First-principles data

PdAsS in Pca21, No. 29 by HSE → calculated bandgap 0.00 eV
fcc Cu (110) with a pyrochlore Bi2Ru2O7 (111) overlayer, lattice match 4 by r2SCAN+rVV10 → W_sep 1.93 J m⁻², shortest interatomic distance across the interface 1.88 Å
CoPdNi2N in P4/mmm, No. 123 by vdW-DF-cx (remark: not the ground state) → DOS near E_F (about ±0.4 eV) 1.402 states/eV per atom, largest atomic spin magnetic moment 1.339 μ_B
Ta2Rh3Pt3 in Pmmm, No. 47 by r²SCAN → imaginary part of the interband dielectric function at 3 eV 36, imaginary part of the interband dielectric function at 5 eV 9.8
La2AgGa7 in P4mm, No. 99 by r²SCAN → resistivity × MFP, worst axis 52.4 ×10⁻¹⁶ Ω m²
SrCa8As6 in R-3, No. 148, Li replacing Ca (Li_{Ca}), 18f position, fractional coordinates 0.0, 0.34, 0.78, synthesis conditions most favouring the defect by r2SCAN+rVV10 with HSE06 band edges → formation energy at the VBM for charge state +1 2.24 eV, formation energy at the VBM for charge state 0 1.49 eV, formation energy at the VBM for charge state -1 1.53 eV
PdAg4Au4 in I4/mmm, No. 139 by r²SCAN → zz component of the Pd electric-field-gradient tensor in its principal axis system 1.63 ×10²¹ V/m², η_Q(Pd) 0.00, size of the Pd NMR quadrupolar coupling C_Q 26.1 MHz, highest nuclear quadrupole resonance frequency of palladium 7.82 MHz, zz component of the Ag electric-field-gradient tensor in its principal axis system -1.28 ×10²¹ V/m², η_Q(Ag) 0.38
Sr2Ga3Si2 in C2/m, No. 12 by r²SCAN → formation enthalpy -0.39 eV per atom
layered perovskite Sr2RuO4 in I4/mmm by HSE → elastic stiffness constant C33 256 GPa, elastic stiffness constant C44 62.3 GPa, elastic stiffness constant C66 58.9 GPa; vs lab value: C33 = 257.2 GPa (tetragonal layered perovskite, single crystal, 4 K, resonant ultrasound spectroscopy), C44 = 69.5 GPa (tetragonal layered perovskite, single crystal, 4 K, resonant ultrasound spectroscopy), C66 = 65.5 GPa (tetragonal layered perovskite, single crystal, 4 K, resonant ultrasound spectroscopy)
Cs2PbF6 in P-3m1 by r2SCAN+SOC → formation enthalpy -2.63 eV per atom
RbMgTiBr6 in C2/c, No. 15 by HSE → maximum absolute local magnetic moment on Ti (atomic-sphere integration) 0.87 μ_B
Ni5RuPt6 in Immm, No. 71 by r²SCAN → DOS(E_F) (with SOC) 0.99 per eV per atom, cohesive energy including spin-orbit coupling 5.07 eV per atom